Calculated properties

Pu<sub>2</sub>NpLi<sub>3</sub>Te<sub>6</sub> in C2/m by r2SCAN+rVV10 → volume 29.8 Å³ per atom
Al<sub>4</sub>NAs<sub>2</sub>Sb in R3m by MACE-MPA-0 (machine-learned potential) → volume 21.3 Å³ per atom
Cu<sub>3</sub>TlSeS in C2/m by HSE → volume 19.6 Å³ per atom
zinc-blende CdSe, -1% biaxial strain in the (110) plane by bond-order (force field) → volume 27.3 Å³ per atom; vs measured: unstrained CdSe (P63mc): volume 28.05 Å³/atom (diffraction)